Simulation summary

Q: What does r²SCAN give for intermetallic CuGaAl₆ [#123]?
A: The bulk modulus is 94 GPa.

Q: What does r2SCAN+U+rVV10 give for MnSb₂F₁₂ [#2]?
A: The bulk modulus is 21 GPa.

Q: What does r2SCAN+rVV10 give for InCuTeS [#9]?
A: The bulk modulus is 63 GPa.

Q: What does r²SCAN give for B1 CdO?
A: The bulk modulus is 149 GPa.
In the lab, it shows a bulk modulus of 148 GPa (halite, static compression).

Task: estimate the r²SCAN result for intermetallic HfMnFe₆Al₄ [#12] (remark: doubtful: it relaxed to a cell whose proportions differ from the given one's by over 8%).
Answer: bulk modulus 115 GPa

Q: What does r2SCAN+rVV10 give for CsNpSe₃ (cesium neptunium selenide) [#221]?
A: The bulk modulus is 46 GPa.

Q: What does r²SCAN give for Ti₇Ir₆Pt₃N₃ (titanium iridium platinum nitride) [#221]?
A: The bulk modulus is 271 GPa.

Task: estimate the r²SCAN result for SrPtZn [Pnma].
Answer: bulk modulus 73 GPa

Task: estimate the r²SCAN result for intermetallic TiPdBi [#139].
Answer: bulk modulus 89 GPa

Q: What does r²SCAN give for Ba₂SnS₄ (barium tin sulfide) [#14]?
A: The bulk modulus is 35 GPa.

Task: estimate the r²SCAN result for HfTiZnN (hafnium titanium zinc nitride) [#63].
Answer: bulk modulus 169 GPa

Q: What does r²SCAN give for A-type Y2O3 [P-3m1]?
A: The bulk modulus is 152 GPa.
Measurements on Y2O3 (Ia-3) find a bulk modulus of 149.5 GPa (single crystal, Brillouin scattering).

Task: estimate the r²SCAN result for FeB-type CuLa.
Answer: bulk modulus 53 GPa

Task: estimate the PBEsol result for HgCd₄S₃Te₂ [#8].
Answer: bulk modulus 51 GPa

Q: What does PBEsol give for TaAg₃S₃Te [#160]?
A: The bulk modulus is 27 GPa.

Task: estimate the r²SCAN result for LaPdAuZn [R3m].
Answer: bulk modulus 88 GPa

Task: estimate the r²SCAN result for intermetallic HfTaNbIr [#216].
Answer: bulk modulus 213 GPa

Q: What does r2SCAN+U give for Ge₂V₂O₇ [#15]?
A: The bulk modulus is 100 GPa.

Q: What does PBE+D3 give for Ca3Cr2Si3O12 [Ia-3d]?
A: The bulk modulus is 151 GPa.
In the lab, it shows a bulk modulus of 162 GPa (uvarovite, powder, isothermal, static compression).

Task: estimate the r²SCAN result for InMnCrTi₄Sb [#25].
Answer: bulk modulus 95 GPa

Q: What does r²SCAN give for VO₄Se [#14]?
A: The bulk modulus is 60 GPa.

Q: What does r2SCAN+rVV10 give for Na₆PbBr₈ (sodium lead bromide) [#225]?
A: The bulk modulus is 20 GPa.

Q: What does r²SCAN give for V4RuRh4 [I4/mmm]?
A: The bulk modulus is 230 GPa.

Q: What does r²SCAN give for intermetallic Cr₂RuRh [#59]?
A: The bulk modulus is 198 GPa.

Q: What does r²SCAN give for La₂Cu₃Si₃ (lanthanum copper silicide) [#38]?
A: The bulk modulus is 100 GPa.

Task: estimate the r2SCAN+rVV10 result for Au₂SrGeSe₂S₂ [#5].
Answer: bulk modulus 33 GPa

Q: What does r²SCAN give for Ca2CrN2 [C2/m]?
A: The bulk modulus is 88 GPa.

Q: What does r²SCAN give for Ca₂Ir₄AlSi₃ (calcium iridium aluminum silicide) [#115]?
A: The bulk modulus is 161 GPa.

Task: estimate the PET-OMAD-S (machine-learned potential) result for intermetallic HfZrAu₂ [#99].
Answer: bulk modulus 137 GPa

Q: What does r²SCAN give for intermetallic TiRh₅Zn₂ [#139]?
A: The bulk modulus is 219 GPa.

Q: What does r²SCAN give for ε-Hf₃N₂?
A: The bulk modulus is 223 GPa.

Task: estimate the r²SCAN result for SrRh₂Ge (strontium rhodium germanide) [#63].
Answer: bulk modulus 112 GPa